## KCrAs2O7 in P-1, no. 2
r²SCAN+U results
electron effective mass m_n* (density of states): 3.6 m0
effective DOS N_c (T = 300 K): 1.7e+20 cm⁻³
energy separation to the next conduction band of the same spin: 0.08 eV
hole mass: 23 m0
density of states effective mass of holes: 15 m0
N_v at 300 K: 1.4e+21 cm⁻³

## L11 PtCu in R-3m
r2SCAN results
remark: metallic, and in good metals electrons carry most of the heat
electronic thermal conductivity κ_e at 300 K estimated using the Wiedemann-Franz law: 220 W/(m·K)
B/G ratio: 2.68
longitudinal sound velocity v_L: 4.56 km/s
transverse acoustic velocity: 2.27 km/s
average elastic wave velocity v_m: 2.55 km/s
Debye temperature θ_D: 318 K
lower limit of lattice thermal conductivity: 0.89 W/(m·K)
expt.: Debye temperature = 314 K (from the low-temperature heat capacity, on a sample with 50.44 at.% Pt)

## ZrNi2P2 in P-3m1
r2SCAN results
V/N: 14 A^3/atom

## AcHI2 in R3m
r²SCAN+rVV10 results
heat of formation: -1.5 eV per atom

## ordered Ba0.5Sr0.5SeO4 in R-3, no. 148, electrons in the conduction band
r²SCAN + SOC results
Seebeck coefficient at 300 K and a carrier concentration of 1e+18 cm⁻³: -417 μV/K
Seebeck coefficient at 300 K and a carrier concentration of 1e+19 cm⁻³: -225 μV/K
Seebeck coefficient at 300 K and a carrier concentration of 1e+20 cm⁻³: -75 μV/K

## Ca2ScRuO6 in P2_1/c, no. 14
r2SCAN results
electron effective mass along [010]: 0.59 m0
electron effective mass along a: 0.83 m0

## KNa4CuO2Se in P4/mmm, no. 123, +3% [001] uniaxial strain
PBEsol results
V/N: 21 A^3/atom

## Ca2CoAlO5 in P1, no. 1
r²SCAN+U results
V/N: 12 A^3/atom

## Mg2ZnO3 in Cc, no. 9, -1.2% (001) biaxial strain
PBEsol results
frequency of the lowest Γ-point optical mode (negative values denote imaginary frequencies): 109.3 1/cm
mean electronic dielectric constant ε_∞: 3.532
long-wavelength index of refraction (isotropic average): 1.879

## FeRuTe4 in P2/m, no. 10, 300 K
r2SCAN results
cubic anharmonic force as a percentage of the harmonic force at classical thermal displacements: 12
Γ_4ph as a percentage of Γ_total for heat-carrying phonons: 3
coherences' conductivity κ_C as a percentage of total lattice thermal conductivity: 0.00

## KNaNbBr6 in P-31c, no. 163
r²SCAN+rVV10 results
electron effective mass m_n* (density of states): 2.0 m0
effective DOS N_c (T = 300 K): 6.8e+19 cm⁻³
energy separation to the next conduction band of the same spin: 0.00 eV
energy distance to the bottom of the conduction band of opposite spin: 0.48 eV
hole mass: 4.2 m0
density of states effective mass of holes: 2.2 m0

## TiV2W in F-43m, no. 216
r2SCAN results
minimum Ti–V interatomic distance: 2.69 angstrom
minimum Ti–W interatomic distance: 2.69 angstrom
V–V nearest-neighbor distance: 2.69 angstrom